tetragonal Li2GaBSe4 (space group I-4) by MACE-MPA-0 (machine-learned potential) -> arithmetic mean of the Voigt and Reuss shear moduli 18.81 GPa, Young's modulus (Voigt–Reuss–Hill average) 48.71 GPa, single-crystal elastic constant C11 60.70 GPa, single-crystal elastic constant C12 21.92 GPa, single-crystal elastic constant C13 35.23 GPa, single-crystal elastic constant C33 50.19 GPa
AlN (space group F-43m) by a thermal average over PBEsol's bands (fitted to HSE06's) -> HSE06 conductivity effective mass of electrons 0.367 mₑ
tetragonal K2AgSbO4 (space group I-4), +1% (001) biaxial strain by vdW-DF3-opt2 -> calculated energy band gap 0.7 eV
K2SrMgBi2 (space group Pmc21) by r²SCAN+rVV10 -> mean Bader effective charge QB of K 0.72 e, mean Bader effective charge QB of Sr 1.38 e, mean Bader effective charge QB of Mg 1.42 e, mean Bader effective charge QB of Bi -2.12 e
Sc2RhGa (space group P4/mmm) by r2SCAN meta-GGA -> bulk modulus B 110 GPa
orthorhombic BeSnAsP (space group I212121), As_P center, at the allowed chemical potentials that minimize its formation energy by r²SCAN with HSE06 band edges -> formation energy (charge 0, Fermi level at VBM) 0.01 eV
orthorhombic CuMnSb2Se5 (space group Cmc21) by r²SCAN+rVV10 -> formation energy per atom -0.4 eV/atom
monoclinic SrReO3 (space group C2/m) by r2SCAN meta-GGA -> formation energy relative to the convex hull 0.0 meV atom⁻¹, cohesion energy 5.95 eV/atom, density 6.98 g/cm3, DFT+SOC formation energy -2.361 eV/atom
orthorhombic MgRuPtGa (space group Pmmm) by r2SCAN meta-GGA -> density of states at the Fermi energy 0.31 per eV per atom
orthorhombic Sc4O4S3 (space group Amm2), (100) facet, top layer a half-occupied layer of ScOS, then ScO, from the bulk band edges by r2SCAN meta-GGA -> CBM depth below vacuum 3.2 eV
orthorhombic K2LiMnAs2 (space group Ibam) by r²SCAN+rVV10 -> mean atomic volume 25 Å³ per atom
D03 Fe3Ge by HSE06 hybrid DFT -> net spin moment 2.2 μB per atom; vs measured: saturation moment per atom = 1.323 μB (saturation magnetisation)